Calculated properties

r2SCAN+rVV10 with HSE06 band edges predicts that the InP(110) (F-43m)/TiPtGe(110) (F-43m) interface has an E$_{v}$(InP) - E$_{v}$(TiPtGe) of -1.06 eV and an E$_{c}$(InP) - E$_{c}$(TiPtGe) of -1.18 eV.
Boltzmann equation in r2SCAN gives rhombohedral Y$_{2}$SiTe (R-3m) (remark: without scattering by electrons; metallic, and in good metals electrons carry most of the heat; the lattice part leaves out scattering by electrons, so may be too high) a κ$_{L}$,max/κ$_{L}$,min at 300 K (r2SCAN, BTE) of 1.07, a smallest eigenvalue of the κ$_{L}$ tensor at 300 K (r2SCAN-BTE) of 12.71 W m⁻¹ K⁻¹, an average lattice thermal conductivity at 300 K from the Boltzmann transport equation with r2SCAN of 13.00 W m⁻¹ K⁻¹ and a r²SCAN κ$_{l}$,avg at T = 300 K and grain size d = 50 nm of 6.9 W m⁻¹ K⁻¹.
r2SCAN meta-GGA gives monoclinic Co$_{4}$Ni$_{2}$Rh$_{3}$ (C2/m) an average Bader volume per Co atom of 10.6 Å3, an average Bader volume per Ni atom of 10.8 Å3 and an average Bader volume per Rh atom of 14.5 Å3.
r2SCAN meta-GGA gives trigonal TaSiAs (P3$_{1}$12) a volume of 15.5 Å³ per atom. In the lab, TaSiAs (P4/nmm) shows a volume of 16.03 Å³/atom (diffraction).
HSE06 hybrid DFT gives cubic NbPt$_{3}$ (Pm-3m) an E$_{form}$ of -0.62 eV per atom.
HSE06 hybrid DFT predicts that Ba3Al2Ir2O12 (Pn-3m) has a calculated direct gap E$_{g}$^dir of 1.24 eV.
r2SCAN meta-GGA gives tetragonal Ca$_{5}$MgGa$_{4}$ (P4/mmm) a density of states at the Fermi energy of 0.48 per eV per atom.
r2SCAN meta-GGA gives orthorhombic ScAu$_{6}$Zn$_{5}$ (Cmmm) an imaginary part of the dielectric constant due to interband transitions at 3 eV of 7.8 and an imaginary part of the dielectric constant due to interband transitions at 5 eV of 4.8.
r2SCAN meta-GGA gives Co2Pt (Cmcm) a spectral reflectance R(λ) at 450 nm of 65 %, a spectral reflectance R(λ) at 550 nm of 67 %, a spectral reflectance R(λ) at 633 nm of 68 % and a spectral reflectance R(λ) at 650 nm of 68 %.
r2SCAN meta-GGA predicts that hexagonal ZrAu$_{2}$ (P6/mmm) has a Zr 4d electron count per atom (filled states) of 3.2, a band center ε_4d − E$_{F}$ of occupied Zr states of -2.08 eV, an Au 5d electron count per atom (filled states) of 9.6 and a band center ε_5d − E$_{F}$ of occupied Au states of -4.78 eV.
r2SCAN+rVV10 predicts that monoclinic Cs$_{2}$AcScSe$_{4}$ (P2/m) has an E_above_hull of 59 meV atom⁻¹, a cohesive energy of 4.48 eV per atom, a mass density of 5.28 g cm⁻³ and a heat of formation with spin-orbit effects included of -1.925 eV per atom.
r2SCAN meta-GGA gives tetragonal ordered Cs$_{0.5}$Rb$_{0.5}$BrF (I4mm) (under 1 GPa) a lowest optical-branch frequency at the BZ center (negative for an imaginary mode) of 34.00 cm^-1, a mean electronic dielectric constant ε$_{∞}$ of 2.787, a polarization-averaged long-wavelength refractive index of 1.669 and a signed birefringence (n$_{ε}$ − n$_{ω}$) of 0.403.
r2SCAN meta-GGA predicts that gallogermanate iodide sodalite (Na$_{4}$Ga$_{3}$Ge$_{3}$O$_{12}$I) (evaluated at temperature T = 600 K) has an ω at 50% κ$_{ph}$ accumulation (100 nm grains) of 38 cm^-1 and an ω at 90% κ$_{ph}$ accumulation (100 nm grains) of 141 cm^-1.
r2SCAN meta-GGA gives a (110) slab of cubic Dy$_{4}$MgRh (F-43m) (terminated by Mg over Rh, 5 Dy and Dy$_{6}$Mg$_{2}$Rh$_{2}$) a surface energy per unit area of 1.18 J/m^2.
r2SCAN+rVV10 gives amorphous aluminum zirconium oxide (Zr/(Al+Zr) = 0.18) (remark: a learned potential made the glass) a ρ of 3.77 g cm⁻³.
r2SCAN meta-GGA gives a (001) slab of monoclinic Mg(NO$_{3}$)$_{3}$ (Cc) (terminated by Mg over 3 O) a workfunction of 8.48 eV.